Calculated properties

| Compound | Space group | System | Theory | Result | measured |
|---|---|---|---|---|---|
| Cr₄NiGaC₂ | #187 | under uniaxial strain of +1.5% in the [11-20] direction | r2SCAN meta-GGA | lattice constant a 2.829 Å; lattice constant c 12.18 Å; density 7.025 g/cm³; mean distance to the nearest neighbour 2.098 Å; shortest distance from Ni to its first shell of neighbours 2.530 Å; longest distance from Ni to its first shell of neighbours 2.867 Å | - |
| olivine-type Tm₂ZnS₄ | - | - | r2SCAN+D4 | lattice constant a 13.261 Å; lattice constant b 7.723 Å; lattice constant c 6.240 Å | a = 13.308, b = 7.769, c = 6.285 Å (diffraction, on the paper's own axes) |
| hexagonal InGaO₃ | - | (11-20) biaxial strain, ε = +0.8% | r2SCAN meta-GGA | lattice constant a 3.342 Å; lattice constant c 12.17 Å; density 6.614 g/cm³; mean distance to the nearest neighbour 1.996 Å; shortest distance from In to its first shell of neighbours 2.193 Å; longest distance from In to its first shell of neighbours 2.209 Å | unstrained InGaO3 (P63/mmc): a = 3.31, c = 12.039 Å (database record of J. Inorg. Nucl. Chem. 30) |
| Na₂BiSbTe₄ | #10 | substitutional Ti on the Sb site (TiSb), substituted fraction x = 1/4 | r2SCAN meta-GGA | lattice constant a 7.651 Å; lattice constant b 4.421 Å; lattice constant c 7.969 Å; mean distance from the doped site to its 6 nearest neighbours 2.905 Å; change in volume per atom -1.537 % | - |
| SrPb2Br6 | C2/m | - | rVV10 | lattice constant a 7.815 Å; lattice constant b 4.512 Å; lattice constant c 18.40 Å; density 5.075 g/cm³; mean distance to the nearest neighbour 3.080 Å; mean distance from Br to its 3 nearest neighbours 3.081 Å | - |
| Ca₆S₅ | #12 | - | HSE06 hybrid DFT | lattice constant a 6.959 Å; lattice constant b 12.05 Å; lattice constant c 6.960 Å; density 2.419 g/cm³; mean distance to the nearest neighbour 2.841 Å; β of the conventional cell 109.5 ° | - |
| CdGa₂O₄ | #111 | - | r2SCAN meta-GGA | lattice constant a 4.336 Å; lattice constant c 5.231 Å | - |
| NbS₂ | #166 | pressure: 0.5 GPa | r2SCAN+D3(BJ) | lattice constant a 3.363 Å; lattice constant c 17.96 Å; density 4.446 g/cm³; mean distance to the nearest neighbour 2.470 Å; shortest distance from S to its first shell of neighbours 2.470 Å; longest distance from S to its first shell of neighbours 2.470 Å | NbS2 (phase not stated) at ambient pressure: density 4.4 g/cm³ |
| ScSI | #59 | - | r2SCAN meta-GGA | lattice constant a 3.924 Å; lattice constant b 5.083 Å; lattice constant c 9.357 Å | - |
| Au₅Ni₄ | #12 | in the ferromagnetic phase | DFT (PBEsol) | lattice constant a 8.758 Å; lattice constant b 3.683 Å; lattice constant c 8.293 Å; density 15.94 g/cm³; mean distance to the nearest neighbour 2.642 Å; β of the conventional cell 108.2 ° | - |
| WFeIrRh | #119 | - | r2SCAN meta-GGA | lattice constant a 3.869 Å; lattice constant c 7.440 Å; density 15.95 g/cm³; mean distance to the nearest neighbour 2.684 Å | - |
| Pb₃Cd₂S₃Te₂ | #160 | under uniaxial strain of +1.5% in the [1-100] direction | HSE06 hybrid DFT | lattice constant a 4.281 Å; lattice constant c 51.63 Å; density 7.361 g/cm³; mean distance to the nearest neighbour 2.908 Å; shortest distance from Te to its first shell of neighbours 2.989 Å; longest distance from Te to its first shell of neighbours 3.253 Å | - |
| AgGaS₂ | #156 | - | r2SCAN meta-GGA | lattice constant a 3.569 Å; lattice constant c 6.846 Å; density 5.316 g/cm³; mean distance to the nearest neighbour 2.444 Å | AgGaS2 (chalcopyrite, I-42d): density 4.72 g/cm³ (X-ray) |
| Al2PBi | I-42d | - | r2SCAN meta-GGA | lattice constant a 5.912 Å; lattice constant c 11.67 Å; density 4.785 g/cm³; mean distance to the nearest neighbour 2.479 Å; shortest distance from Bi to its first shell of neighbours 2.720 Å; longest distance from Bi to its first shell of neighbours 2.720 Å | - |
| rhombohedral double perovskite Ba₂BiSbO₆ | - | - | HSE06 hybrid DFT | lattice constant a 6.066 Å; lattice constant c 14.70 Å; density 7.457 g/cm³; mean distance to the nearest neighbour 2.179 Å | a = 6.057, c = 14.781 Å (diffraction) |
| K₃SmAs₂S₈ | #15 | - | vdW-DF2 | lattice constant a 10.624 Å; lattice constant b 19.367 Å; lattice constant c 8.922 Å; cell angle β 115.94 degrees | - |